DFT results

| formula | symmetry | case | method | remark | result | experiment |
|---|---|---|---|---|---|---|
| Ca2GaGeAs | P21/m | - | HSE06 hybrid DFT | - | computed least direct gap 0.92 eV; computed band gap with spin-orbit coupling 0.23 eV; computed least direct gap with spin-orbit coupling 0.92 eV | - |
| Ba(OH)At | Pnma | - | r2SCAN+rVV10 | - | computed least direct gap 3.81 eV; computed band gap with spin-orbit coupling 3.05 eV; computed least direct gap with spin-orbit coupling 3.05 eV | - |
| Hf3Ni3Sb4 | I-43d | - | HSE06 hybrid DFT | - | computed least direct gap 1.01 eV | - |
| ZrMoO4 | I41/amd | - | HSE06 hybrid DFT | - | computed least direct gap 3.48 eV | - |
| Ag5BiSe4 | C2/m | - | HSE06 hybrid DFT | - | computed least direct gap 0.88 eV; computed band gap with spin-orbit coupling 0.31 eV; computed least direct gap with spin-orbit coupling 0.82 eV | - |
| C10H10Br4Cl2CuN2 | C2/c | - | HSE06 hybrid DFT | - | computed least direct gap 2.25 eV | - |
| SrCu2GeS4 | Pmn21 | - | HSE06 hybrid DFT | - | computed least direct gap 2.49 eV; computed band gap with spin-orbit coupling 2.42 eV | SrCu2GeS4 (trigonal): band gap 2.8 eV |
| Mg3Sb2 | Ia-3 | - | HSE06 hybrid DFT | - | computed least direct gap 1.77 eV; computed band gap with spin-orbit coupling 1.55 eV; computed least direct gap with spin-orbit coupling 1.55 eV | Mg3Sb2 (α, P-3m1): band gap 0.82 eV (298 K) |
| Si9C9F | P-3m1 | - | HSE06 hybrid DFT | - | computed least direct gap 3.78 eV | - |
| delafossite KErSe2 | - | - | HSE06 hybrid DFT | 4f levels left out | computed least direct gap 3.70 eV | - |
| B1 holmium mononitride | - | with r2SCAN cell and atomic positions | G₀W₀@HSE06 | 4f levels left out | computed least direct gap 1.68 eV | HoN (Fm-3m): smallest direct gap 1.48 eV (film, optical spectroscopy) |
| PbBiF5 | P1 | - | HSE06 hybrid DFT | - | computed least direct gap 5.83 eV; computed band gap with spin-orbit coupling 4.83 eV; computed least direct gap with spin-orbit coupling 5.06 eV | - |
| CsAuO | I4/mmm | - | HSE06 hybrid DFT | - | computed least direct gap 2.47 eV; computed band gap with spin-orbit coupling 2.38 eV; computed least direct gap with spin-orbit coupling 2.38 eV | - |
| SrAg2Se2 | P-3m1 | - | HSE06 hybrid DFT | - | computed least direct gap 1.47 eV | - |
| In2PaVO8 | Cmmm | - | HSE06 hybrid DFT | - | computed least direct gap 2.82 eV; computed band gap with spin-orbit coupling 2.70 eV; computed least direct gap with spin-orbit coupling 2.70 eV | - |
| RbMnBr3 | P63cm | - | HSE06 hybrid DFT | - | computed least direct gap 4.74 eV | - |
| InAt | Fm-3m | - | HSE06 hybrid DFT | - | computed least direct gap 1.31 eV; computed band gap with spin-orbit coupling 0.98 eV; density 5.96 g/cm³; energy above competing phases 8 meV/atom | - |
| Cs5BrF4 | C2/m | - | r2SCAN+rVV10 | - | computed least direct gap 5.08 eV | - |
| WBr2Cl2 | C2/m | - | HSE06 hybrid DFT | - | computed least direct gap 1.16 eV | - |
| Zn2SnSiN4 | I-4 | - | GW (G₀W₀@r2SCAN) | - | computed least direct gap 3.06 eV; quasiparticle weight at valence top 0.77; quasiparticle weight at conduction bottom 0.81; computed band gap with spin-orbit coupling 2.95 eV; computed least direct gap with spin-orbit coupling 3.06 eV | - |
| RbAg2SbS4 | P3221 | at the r2SCAN+rVV10 geometry | DD-RSH-CAM with spin-orbit coupling | - | computed least direct gap 2.50 eV | - |
| SnVO4 | Cmmm | - | HSE06 hybrid DFT | - | computed least direct gap 2.84 eV; computed band gap with spin-orbit coupling 2.74 eV | - |
| Cs2Al2Sb2O7 | P-3m1 | - | r2SCAN meta-GGA | - | computed least direct gap 4.09 eV; computed band gap with spin-orbit coupling 4.02 eV | - |
| AuP | Imma | - | HSE06 hybrid DFT | - | computed least direct gap 1.29 eV; computed band gap with spin-orbit coupling 1.19 eV; computed least direct gap with spin-orbit coupling 1.20 eV | - |
| C6H4AgN3O3 | P-1 | - | HSE06 hybrid DFT | - | computed least direct gap 3.37 eV; computed band gap with spin-orbit coupling 3.25 eV | - |
| BaZnMnSe3 | Cmcm | - | HSE06 hybrid DFT | - | computed least direct gap 2.36 eV | - |
| K3Sc3TcO8 | R-3m | - | r2SCAN meta-GGA | - | computed least direct gap 2.17 eV | - |
| RbSi3As3 | Pbam | - | HSE06 hybrid DFT | - | computed least direct gap 1.99 eV; computed band gap with spin-orbit coupling 1.95 eV | - |
| Cu3BeO4 | P42/mmc | - | HSE06 hybrid DFT | - | computed least direct gap 2.62 eV; density 5.61 g/cm³; energy above competing phases 21 meV/atom | - |
| BiIn2TaO8 | Cmmm | - | r2SCAN meta-GGA | - | computed least direct gap 0.66 eV; computed band gap with spin-orbit coupling 0.70 eV | - |
| CuCd2AlTe4 | I-4 | - | HSE06 hybrid DFT | - | computed least direct gap 1.79 eV; computed band gap with spin-orbit coupling 1.54 eV | - |
| HfMoO4 | C2/m | - | HSE06 hybrid DFT | - | computed least direct gap 1.91 eV | - |